DFT results

## rock-salt NaBr [Fm-3m]
PBEsol results
mean linear thermal expansion coefficient at 300 K: 40.02 10⁻⁶/K
mean Grüneisen parameter at 300 K: 1.676
heat capacity at constant pressure at 300 K: 51.52 J/(mol K)
entropy at 298.15 K: 86.38 J/(mol K)
experimental value: linear thermal expansion coefficient = 42 10⁻⁶/K (300 K), Grüneisen parameter = 1.55 (expansion), heat capacity = 51.4 J/(mol K) (298.15 K, evaluated compilation), standard entropy = 87 J/(mol K) (cubic, 298 K)

## γ-CuI
PBEsol results
mean linear thermal expansion coefficient at 300 K: 13.90 10⁻⁶/K
mean Grüneisen parameter at 300 K: 1.339
heat capacity at constant pressure at 300 K: 49.38 J/(mol K)
entropy at 298.15 K: 88.90 J/(mol K)
experimental value: linear thermal expansion coefficient = 19.2 10⁻⁶/K, heat capacity = 54.06 J/(mol K) (powder, 298.15 K, low-temperature data of King et al.), standard entropy = 97 J/(mol K) (298 K)

## rock-salt ScP
PBEsol results
mean linear thermal expansion coefficient at 300 K: 9.223 10⁻⁶/K
mean Grüneisen parameter at 300 K: 1.430
heat capacity at constant pressure at 300 K: 44.68 J/(mol K)
entropy at 298.15 K: 46.38 J/(mol K)

## NaCl-type SrO
PBE results
mean linear thermal expansion coefficient at 300 K: 14.28 10⁻⁶/K
mean Grüneisen parameter at 300 K: 1.700
heat capacity at constant pressure at 300 K: 46.24 J/(mol K)
entropy at 298.15 K: 56.88 J/(mol K)
experimental value: linear thermal expansion coefficient = 13.7 10⁻⁶/K (NaCl type, mean coefficient on heating, labelled alpha-1000), Grüneisen parameter = 1.68 (NaCl structure, from thermal data), heat capacity = 45 J/(mol K) (298.15 K, evaluated compilation), standard entropy = 54.4 J/(mol K) (298 K)

## Ag [Fm-3m]
PBEsol results
mean linear thermal expansion coefficient at 300 K: 16.82 10⁻⁶/K
mean Grüneisen parameter at 300 K: 2.453
heat capacity at constant pressure at 300 K: 25.34 J/(mol K)
entropy at 298.15 K: 41.42 J/(mol K)
experimental value: linear thermal expansion coefficient = 18.9 10⁻⁶/K (fcc), Grüneisen parameter = 2.355 (derived from tabulated expansion, bulk modulus, density and specific heat), heat capacity = 24.8 J/(mol K) (normal conditions), standard entropy = 10.2 cal/(mol K) (298 K, heat capacity integration)

## β-CoAl
PBEsol results
mean linear thermal expansion coefficient at 300 K: 9.141 10⁻⁶/K
mean Grüneisen parameter at 300 K: 1.666
heat capacity at constant pressure at 300 K: 43.90 J/(mol K)
entropy at 298.15 K: 42.24 J/(mol K)
experimental value: standard entropy = 54.4 J/(mol K) (cubic, 298 K)

## intermetallic Ca₃Tl₂Cd [P3̄m1]
PBEsol results
mean linear thermal expansion coefficient at 300 K: 19.97 10⁻⁶/K
mean Grüneisen parameter at 300 K: 1.497
heat capacity at constant pressure at 300 K: 152.10 J/(mol K)
entropy at 298.15 K: 282.12 J/(mol K)

## CsCl-type LaHg
PBEsol results
mean linear thermal expansion coefficient at 300 K: 12.62 10⁻⁶/K
mean Grüneisen parameter at 300 K: 1.478
heat capacity at constant pressure at 300 K: 51.96 J/(mol K)
entropy at 298.15 K: 114.68 J/(mol K)

## sodium silver chloride (NaAg₃Cl₄) [Pm3̄m]
PET-OMAD-S (machine-learned potential) results
mean linear thermal expansion coefficient at 300 K: 23.47 10⁻⁶/K
mean Grüneisen parameter at 300 K: 1.722
heat capacity at constant pressure at 300 K: 200.88 J/(mol K)
entropy at 298.15 K: 359.84 J/(mol K)

## cubic Na₂S
PET-OMAD-S (machine-learned potential) results
mean linear thermal expansion coefficient at 300 K: 32.08 10⁻⁶/K
mean Grüneisen parameter at 300 K: 1.605
heat capacity at constant pressure at 300 K: 73.98 J/(mol K)
entropy at 298.15 K: 97.59 J/(mol K)
experimental value: heat capacity = 79.45 J/(mol K) (298 K), standard entropy = 23.4 cal/(mol K) (298 K)

## cubic SrF2 [Fm-3m]
PBEsol results
mean linear thermal expansion coefficient at 300 K: 17.73 10⁻⁶/K
mean Grüneisen parameter at 300 K: 1.670
heat capacity at constant pressure at 300 K: 69.75 J/(mol K)
entropy at 298.15 K: 81.90 J/(mol K)
experimental value: linear thermal expansion coefficient = 19 10⁻⁶/K (300 K), Grüneisen parameter = 1.604 (fluorite, 300 K), heat capacity = 69.99 J/(mol K) (298.15 K, evaluated compilation), standard entropy = 82.1 J/(mol K) (298 K)

## Heusler TiPd2Al [Fm-3m]
PBEsol results
mean linear thermal expansion coefficient at 300 K: 12.12 10⁻⁶/K
mean Grüneisen parameter at 300 K: 2.362
heat capacity at constant pressure at 300 K: 98.44 J/(mol K)
entropy at 298.15 K: 148.72 J/(mol K)

## zinc-blende InSb [F4̄3m]
PET-OMAD-S (machine-learned potential) results
mean linear thermal expansion coefficient at 300 K: 0.335 10⁻⁶/K
mean Grüneisen parameter at 300 K: 0.040
heat capacity at constant pressure at 300 K: 48.34 J/(mol K)
entropy at 298.15 K: 87.78 J/(mol K)
experimental value: linear thermal expansion coefficient = 5.37 10⁻⁶/K (295 K), Grüneisen parameter = 0.56 (high-temperature value, thermal expansion), heat capacity = 49.5 J/(mol K) (298.15 K), standard entropy = 86.2 J/(mol K) (298.15 K)

## hafnium zirconium boride (HfZr₂B₆) [R3̄m]
PBEsol results
mean linear thermal expansion coefficient at 300 K: 4.663 10⁻⁶/K
mean Grüneisen parameter at 300 K: 1.341
heat capacity at constant pressure at 300 K: 144.63 J/(mol K)
entropy at 298.15 K: 111.24 J/(mol K)

## Al3InSb4 [P-43m]
PBEsol results
mean linear thermal expansion coefficient at 300 K: 4.274 10⁻⁶/K
mean Grüneisen parameter at 300 K: 0.520
heat capacity at constant pressure at 300 K: 185.68 J/(mol K)
entropy at 298.15 K: 288.08 J/(mol K)

## rubidium potassium fluoride (RbK₃F₄) [Pm3̄m]
PET-OMAD-S (machine-learned potential) results
mean linear thermal expansion coefficient at 300 K: 33.64 10⁻⁶/K
mean Grüneisen parameter at 300 K: 1.592
heat capacity at constant pressure at 300 K: 199.76 J/(mol K)
entropy at 298.15 K: 290.72 J/(mol K)

## scandium titanium nitride (ScTiN₂) [P4/mmm]
PET-OMAD-S (machine-learned potential) results
mean linear thermal expansion coefficient at 300 K: 6.644 10⁻⁶/K
mean Grüneisen parameter at 300 K: 1.545
heat capacity at constant pressure at 300 K: 73.56 J/(mol K)
entropy at 298.15 K: 56.56 J/(mol K)

## bcc Cr
PBEsol results
mean linear thermal expansion coefficient at 300 K: 6.297 10⁻⁶/K
mean Grüneisen parameter at 300 K: 1.613
heat capacity at constant pressure at 300 K: 22.54 J/(mol K)
entropy at 298.15 K: 22.09 J/(mol K)
experimental value: linear thermal expansion coefficient = 6.2 10⁻⁶/K (273 to 373 K), Grüneisen parameter = 1.3, heat capacity = 23.35 J/(mol K) (A2 (bcc), 298 K), standard entropy = 23.8 J/(mol K) (298.15 K, evaluated compilation)

## sphalerite ZnSe, P = 3 GPa
PBEsol results
mean linear thermal expansion coefficient at 300 K: 4.636 10⁻⁶/K
mean Grüneisen parameter at 300 K: 0.606
heat capacity at constant pressure at 300 K: 47.06 J/(mol K)
entropy at 298.15 K: 71.10 J/(mol K)
experimental value: ZnSe (F-43m) at ambient pressure: linear thermal expansion coefficient = 7.8 10⁻⁶/K (300 K, handbook value), Grüneisen parameter = 0.75 (high-temperature value, thermal expansion); ZnSe (sphalerite, F-43m) at ambient pressure: heat capacity = 49 J/(mol K); ZnSe (α, F-43m) at ambient pressure: standard entropy = 68.1 J/(mol K) (298.15 K, Knudsen effusion)

## beta-brass (CuZn) [Pm-3m]
PBE results
mean linear thermal expansion coefficient at 300 K: 21.69 10⁻⁶/K
mean Grüneisen parameter at 300 K: 2.420
heat capacity at constant pressure at 300 K: 50.52 J/(mol K)
entropy at 298.15 K: 76.78 J/(mol K)
experimental value: heat capacity = 49.2 J/(mol K) (298 K)

## V [Im-3m]
PBEsol results
mean linear thermal expansion coefficient at 300 K: 8.007 10⁻⁶/K
mean Grüneisen parameter at 300 K: 1.530
heat capacity at constant pressure at 300 K: 24.58 J/(mol K)
entropy at 298.15 K: 30.01 J/(mol K)
experimental value: linear thermal expansion coefficient = 8 10⁻⁶/K (293 to 373 K), Grüneisen parameter = 1.29 (at normal volume (V/V0 = 1)), heat capacity = 24.7 J/(mol K) (293 K), standard entropy = 7.01 cal/(mol K) (298 K)

## Ga₃BP₄ [P4̄3m]
PET-OMAD-S (machine-learned potential) results
mean linear thermal expansion coefficient at 300 K: 4.204 10⁻⁶/K
mean Grüneisen parameter at 300 K: 0.619
heat capacity at constant pressure at 300 K: 166.24 J/(mol K)
entropy at 298.15 K: 186.32 J/(mol K)

## HgAl2S4 [I-4]
PET-OMAD-S (machine-learned potential) results
mean linear thermal expansion coefficient at 300 K: 7.932 10⁻⁶/K
mean Grüneisen parameter at 300 K: 0.575
heat capacity at constant pressure at 300 K: 152.60 J/(mol K)
entropy at 298.15 K: 204.33 J/(mol K)

## Li [Fm3̄m]
PET-OMAD-S (machine-learned potential) results
mean linear thermal expansion coefficient at 300 K: 34.64 10⁻⁶/K
mean Grüneisen parameter at 300 K: 0.751
heat capacity at constant pressure at 300 K: 23.13 J/(mol K)
entropy at 298.15 K: 26.45 J/(mol K)
experimental value: Li (Im-3m): Grüneisen parameter = 0.9 (298 K), heat capacity = 24.7 J/(mol K); Li (bcc, Im-3m): linear thermal expansion coefficient = 45 10⁻⁶/K (295 K), standard entropy = 29.12 J/(mol K) (298 K)